DFT results

At the HSE level, C₃₂H₂₈F₆N₈O₄Zn [P1̄, No. 2] shows a calculated band gap of 5.25 eV. According to GGA-PBEsol, Ta₂TiNb₁₂ [I4/m, No. 87] (-2.25% strain along the [001] axis, no transverse cell relaxation) has a calculated band gap of 0.00 eV. According to r²SCAN, IrPS [Pmn21] has a calculated band gap of 1.50 eV. At the r²SCAN level, HfAs2 [Pnma] shows a calculated band gap of 0.00 eV. At the evGW@r²SCAN level, AsF₃ [Ama2, No. 40] shows a calculated band gap of 10.13 eV. At the HSE level, SbO2F [C2/c] shows a calculated band gap of 3.26 eV. According to rev-vdW-DF2, LaPtAs [I4₁md, No. 109] has a calculated band gap of 0.00 eV. At the r²SCAN level, La₂Ir₃AuGe₄ [P4̄m2, No. 115] shows a calculated band gap of 0.00 eV. According to HSE, BaTi₂O₅ [Pnma, No. 62] ((100) in-plane biaxial strain of +0.75%) has a calculated band gap of 4.44 eV. When BaTi2O5 (C2) is measured, the optical gap is 3.4 eV (roughly, at an unstated temperature, from the optical absorption edge, on a single crystal). At the optPBE-vdW level, ZrCuAgSi₂ [F222, No. 22] shows a calculated band gap of 0.00 eV. According to DD-RSH-CAM, C₂H₈Cl₂N₄O₂Zn [P1̄, No. 2] has a calculated band gap of 8.91 eV. According to HSE, Cs2Sn2Sb2Te [C2/m] has a calculated band gap of 0.00 eV.